First-principles data

Formula  Symmetry  Method  Result  expt.
AgScSnS₄  Imma  r2SCAN meta-GGA  square root of the per-axis mean-square displacement (MSD) of Ag at 0 K 0.049 angstrom; square root of the per-axis mean-square displacement (MSD) of Sc at 0 K 0.051 angstrom; square root of the per-axis mean-square displacement (MSD) of Sn at 0 K 0.039 angstrom; square root of the per-axis mean-square displacement (MSD) of S at 0 K 0.052 angstrom  -
C15H20Cl2NRh  P21/m  r2SCAN+rVV10 shifted to the HSE06 gap  refractive index at 589 nm at 36° to the c axis 1.82; refractive index n along [010] at λ = 589 nm 1.85; n (λ = 589 nm, E at 53° to a) 1.90  -
HgIn₄As₄Se  R3m  r2SCAN+rVV10  E_f -0.34 eV atom⁻¹  -
C15 YRh₂  -  HSE06 hybrid DFT  average volume per atom 17.4 Å³/atom  volume = 17.49 Å³/atom (diffraction)